First-principles data

Compound; Symmetry; System; Functional; Result; measured
O5Sc2Ti; No. 36; -; HSE06 hybrid DFT; calculated min. direct gap 5.02 eV; -
BiCuOTe; P4/nmm; -; r2SCAN+rVV10; "calculated min. direct gap 0.41 eV; calculated electronic band gap E_g with SOC included 0.00 eV"; band gap 0.4 eV (optical measurement)
RbPSe6; Pca21; on the r2SCAN+rVV10 structure; G0W0 from HSE06; calculated min. direct gap 3.20 eV; -
F8In2Sn3; No. 15; -; HSE06 hybrid DFT; "calculated min. direct gap 3.54 eV; calculated electronic band gap E_g with SOC included 3.41 eV; calculated lowest direct bandgap including spin-orbit interaction 3.53 eV"; -